Computed values

Within DFT (r2SCAN), MgAu4Ge [C2/c] is found to have a DOS at EF with SOC of 0.29 per eV per atom.
Ni2Ru4Pt3 [C2/m, no. 12] was studied in DFT (r2SCAN), where its L* value equals 90, its CIELAB a* equals 0.00, its b* coordinate in CIELAB colour space equals 1 and its C*ab equals 1.
Within r2SCAN+rVV10, La4N2S3 [C2/m, no. 12] (T = 600 K) is found to have a frequency at 50% cumulative lattice thermal conductivity of 54 cm-1 and a frequency at 90% cumulative lattice thermal conductivity of 120 cm-1.
Within DFT (r2SCAN), Zn3Al2 [R-3m, no. 166] (remark: metallic, and in good metals electrons carry most of the heat) is found to have a bulk/shear modulus ratio of 2.43, a speed of longitudinal sound waves of 4.94 km/s, a transverse sound velocity of 2.55 km/s, a Debye sound velocity vD of 2.85 km/s, a TD of 344 K and a κL,min of 0.91 W/m·K.
KRh2GeO6 [P2_1/m, no. 11] was studied in DFT (r2SCAN), where its formation energy per atom equals -1.38 eV atom⁻¹.
Within DFT (r2SCAN), Y3CuSnSe7 [P6_3, no. 173] is found to have a shear modulus of elasticity of 24.7 GPa, a Young's modulus of elasticity of 64.4 GPa, a Poisson ratio of 0.30, a crystal density of 5.66 g/cm3, a bulk modulus of 53.2 GPa and an elastic anisotropy (universal index) of 0.25. When it is measured, the density is 5.8564 g/cm³ (hexagonal, calculated from X-ray cell).
LaFe2Si [R3m, no. 160] was studied in DFT (r2SCAN), where its saturation magnetisation μ_0M_s equals 0.57 T and its spin polarisation at the Fermi level equals -54 %.
Within DFT-LDA, Al4NPAs2 [P-42m, no. 111] is found to have a Debye temperature ΘD from the average sound velocity of 491.4 K.
Within DFT (PBEsol), MgCaTe2 [P4/mmm, no. 123] (remark: doubtful; without LO-TO splitting) is found to have a top zone-centre optical mode of 200 cm-1.
V2C(111) on LuTaO4(11-1) was studied in r2SCAN+rVV10 with HSE06 band edges (remark: this method failed a lab check: a barrier's change between two metals on one substrate), where its electron barrier height equals 1.22 eV and its hole barrier height equals 4.49 eV.
SrPdGe3 [Fmm2, no. 42] was studied in hybrid DFT (HSE06), where its theoretical Eg equals 0.00 eV. In experiments on SrPdGe3 (BaNiSn3 type, I4mm), the band gap is 0 eV (a metal, no gap).
palladium disulfide [C2/m, no. 12] was studied in hybrid DFT (HSE06), where its theoretical Eg (direct) equals 1.11 eV and its theoretical E_gap with SO coupling equals 0.87 eV. Experiment gives PdS2 (Pbca) a band gap of 0.7 eV.
Within r2SCAN+rVV10 with HSE06 band edges, Ni3S2(10-11) on Ta3N5(001) (remark: this method failed a lab check: a barrier's change between two metals on one substrate) is found to have an electron barrier height of 1.21 eV and a hole barrier height of 1.02 eV.
Within HSE06+D3, WMo2S2Se4 [Cm] (-3.6% biaxial strain in the (001) plane) is found to have a theoretical minimum vertical band gap of 1.918 eV, a strain energy Es of 23.07 meV atom⁻¹ and a half-trace of the in-plane stress tensor (compression negative) of -5.789 GPa.
Within r2SCAN+U, Li2PuTiF8 [I-4, no. 82] is found to have a shortest Li–F bond length of 1.89 angstrom, a shortest Ti–F bond length of 2.11 angstrom and a shortest Pu–F bond length of 2.35 angstrom.
Within rev-vdW-DF2, ZrV4Mo [F-43m, no. 216] (remark: doubtful: the average over energy may be far from the value at the Fermi level itself, and can even change the other way) is found to have a N(E) within ~0.2 eV of EF of 1.429 states/eV per atom.
Within r2SCAN+U shifted to the HSE06 gap, Li2YbVF8 [I-4, no. 82] is found to have an ordinary-ray index of refraction at a wavelength of 589 nm of 1.52 and a refractive index nc at 589 nm of 1.55.
A neutral Si antisite on the Te site in a sheet of Si2Te (periodic cell with 24 atoms) was studied in DFT (PBEsol) (remark: doubtful), where its WF equals 4.08 eV.
LiZrSe2 [P-3m1, no. 164] (+1.5% uniaxial deformation along [0001]) was studied in r2SCAN+SOC, where its N(E) within ~0.2 eV of EF equals 0.407 states/eV per atom, its Fermi velocity averaged over the Fermi surface equals 5.132 10⁵ m/s, its strain energy Es equals 1.204 meV atom⁻¹ and its tension-positive uniaxial stress equals 1.258 GPa.
Within DFT (r2SCAN), CuSc6S4 [Cmcm, no. 63] is found to have a L* value of 74, a CIELAB a* of 4, a b* coordinate in CIELAB colour space of 16 and a C*ab of 17.
BaZrN2 [P4/nmm] was studied in DFT (r2SCAN), where its energy above hull (E_hull) equals 0.0 meV atom⁻¹, its cohesion energy equals 5.86 eV atom⁻¹ and its crystal density equals 5.83 g/cm3.
Within r2SCAN+rVV10 with HSE06 band edges, the GaP(100)/LaCuOSe(101) interface is found to have a valence-band offset (GaP minus LaCuOSe) of 0.503 eV and a conduction-band offset (GaP minus LaCuOSe) of 0.0911 eV.
Within DFT (r2SCAN), Al2(CN2)3 [R-3c] is found to have a m*_DOS (electrons) of 1.0 m₀, an electron effective density of states (Nc) at 300 K of 2.6e+19 cm^-3, a gap to the next-higher conduction band of 1.14 eV, a hole eff. mass of 2.0 m₀, a m*_DOS,h of 5.8 m₀ and an effective valence band density of states (300 K) of 3.5e+20 cm^-3.
the Mg0.3125Zn0.6875O/ZnO heterojunction on ZnO(0001) was studied in HSE06 with spin–orbit coupling, where its conduction-band offset (ZnO minus Mg0.3125Zn0.6875O) equals -0.435 eV, its theoretical band gap Eg of Mg0.3125Zn0.6875O equals 3.149 eV and its theoretical band gap Eg of ZnO equals 2.472 eV.
MgGeTe2 [R-3m, no. 166] was studied in r2SCAN+rVV10, where its shortest Mg–Te bond length equals 2.97 angstrom and its shortest Ge–Te bond length equals 2.99 angstrom.
MgHgTe2 [P-4m2] was studied in HSE06 with spin–orbit coupling, where its equilibrium electron-hole pair density of the undoped crystal at 600 K equals 2e+14 cm^-3 and its equilibrium electron-hole pair density of the undoped crystal at 900 K equals 1.7e+16 cm^-3.
CaAg3Zn [I4mm, no. 107] was studied in DFT (r2SCAN), where its ε2 at 3 eV excluding the intraband (Drude) term equals 2.4 and its ε2 at 5 eV excluding the intraband (Drude) term equals 4.7.
Within r2SCAN+rVV10, Ta2Te3(20-1) on top of Au(111) is found to have a work of separation per unit area of 0.833 J m⁻², a closest atomic contact across the interface of 2.79 angstrom and a junction contact potential of -0.424 eV.
nickel thiophosphate [C2/m, no. 12] was studied in r2SCAN+rVV10, where its me* at 18° from the (100) plane normal equals 2.5 m₀, its electron mass parallel to the b-axis equals 3.0 m₀ and its electron effective mass me* at 18° from c equals 7.5 m₀.
Within r2SCAN+U, La2MnAlO6 [P4/mmm, no. 123] is found to have a Bader volume averaged over La sites of 17.3 Å^3, a Bader volume averaged over Mn sites of 6.9 Å^3, a Bader volume averaged over Al sites of 3.1 Å^3 and a Bader volume averaged over O sites of 11.6 Å^3.
Sm10S19 [P4_2/n, no. 86] was studied in DFT (r2SCAN), where its avg. Bader charge (Sm) equals 1.95 e and its avg. Bader charge (S) equals -1.02 e.
BaPbBr4 [P4/mmm] was studied in hybrid DFT (HSE06), where its theoretical Eg (direct) equals 3.75 eV, its theoretical E_gap with SO coupling equals 3.10 eV and its theoretical smallest same-k valence-to-conduction gap with SOC equals 3.16 eV.